DFT (LDA) gives YNi₂RhPt₂ (No. 65) (compare: mixture) a V_LDA of 15.25 A^3/atom, an E_f (LDA) of -0.540 eV/atom and a largest magnetic moment on any atom from DFT-LDA of 0.00 μB.
DFT (LDA) predicts that RhIr₃B (No. 156) (compare: mixture) has a V_LDA of 12.30 A^3/atom and an E_f (LDA) of -0.103 eV/atom.
DFT (LDA) gives LiMgSbO4 (C2/m) (compare: mixture) a V_LDA of 10.11 A^3/atom and an E_f (LDA) of -2.260 eV/atom.
DFT (LDA) gives SrTa₂O₆ (No. 123) (compare: structure) a V_LDA of 13.33 A^3/atom and an E_f (LDA) of -3.344 eV/atom. Measurements on SrTa2O6 (Pnma) find a volume of 13.12 Å³/atom (diffraction).
DFT (LDA) predicts that RbLiMgI4 (I-4) (compare: mixture) has a V_LDA of 37.62 A^3/atom and an E_f (LDA) of -1.205 eV/atom.
DFT (LDA) gives FeBO₃ (No. 62) (compare: structure) a V_LDA of 8.67 A^3/atom, an E_f (LDA) of -1.967 eV/atom and a largest magnetic moment on any atom from DFT-LDA of 3.31 μB. As measured, FeBO3 (R-3c) has a volume of 8.95 Å³/atom (diffraction).
DFT (LDA) predicts that Ca₃HgTl (No. 26) (compare: mixture) has a V_LDA of 28.38 A^3/atom and an E_f (LDA) of -0.514 eV/atom.
DFT (LDA) predicts that LaIrP (No. 109) (compare: structure) has a V_LDA of 19.70 A^3/atom and an E_f (LDA) of -1.207 eV/atom.
DFT (LDA) predicts that CaY₂C₆ (No. 12) (compare: mixture) has a V_LDA of 13.46 A^3/atom and an E_f (LDA) of -0.132 eV/atom.
DFT (LDA) gives α-NaFeO2-type SrHfN₂ (compare: structure) a V_LDA of 13.63 A^3/atom and an E_f (LDA) of -1.711 eV/atom.